Simulation summary

We ran r2SCAN on LaTa4N4 (space group I4/m) and found that its density ρ is 12.98 g/cm³, its E_coh per atom is 7.38 eV per atom and its N(E_F) is 0.391 per eV per atom.
Measurements on Sb2Te3 (R-3m) find a density of 6.44 g/cm³ (tetradymite) and a cohesive energy of 2.53 eV per atom (heats of formation). We ran r2SCAN+rVV10 on tellurantimony (antimony tritelluride) and found that its density ρ is 6.33 g/cm³, its energy above the convex hull of competing phases is -36 meV per atom and its E_coh per atom is 2.75 eV per atom.
When NaBaAlH6 (space group F-43m) is calculated with r2SCAN, the density ρ is 2.83 g/cm³, the energy above the convex hull of competing phases is 4 meV per atom and the E_coh per atom is 2.71 eV per atom.
Measurements on ZrO2 (P42/nmc) find a density of 6.1 g/cm³ (tetragonal) and a = 5.11 Å (tetragonal, face-centred fluorite-type cell). When zirconium oxide (space group P42/nmc) is calculated with r2SCAN, the density ρ is 6.036 g/cm³, the average nearest-neighbor distance is 2.074 Å, the a-axis lattice constant is 3.601 Å, the length of lattice vector c is 5.228 Å and the average distance from the Zr site to its 7 nearest neighbors is 2.213 Å.
When antifluorite Rh2As is calculated with PBEsol, the density ρ is 10.26 g/cm³, the energy above the convex hull of competing phases is -75 meV per atom and the N(E_F) is 0.34 per eV per atom.
In experiments on TaIr3 (Pm-3m), the density is 20.6 g/cm³ (approximate) and a = 3.889 Å (diffraction). When L12 TaIr3 (space group Pm-3m) is calculated with r2SCAN, the density ρ is 21.24 g/cm³, the average nearest-neighbor distance is 2.756 Å, the a-axis lattice constant is 3.898 Å and the average distance from the Ir site to its 12 nearest neighbors is 2.756 Å.
We ran r2SCAN on In2MoO3 (space group P-1) and found that its density ρ is 6.01 g/cm³, its energy above the convex hull of competing phases is 100 meV per atom, its E_coh per atom is 4.63 eV per atom and its N(E_F) is 0.17 per eV per atom.